Computed values

| Compound | Space group | Functional | Result | expt. |
|---|---|---|---|---|
| BiBrH2Na6 | P63/mmc | HSE06 | calculated minimum direct energy gap 2.22 eV | - |
| fergusonite NbO4Y | - | HSE06 | calculated minimum direct energy gap 5.38 eV | band gap = 4.56 eV (monoclinic fergusonite, powder, 300 K, diffuse reflectance) |
| OPb | R3m | HSE06+D3 | calculated minimum direct energy gap 0.88 eV; D_calc 10.24 g/cc; decomposition energy ΔEd (compound minus competing phases) 214 meV per atom | OPb (P4/nmm): smallest direct gap = 2.84 eV (300 K, optical absorption); OPb (phase not stated): density = 9.53 g/cm³ |
| BrMg5N3 | P-6m2 | r2SCAN | calculated minimum direct energy gap 1.59 eV | - |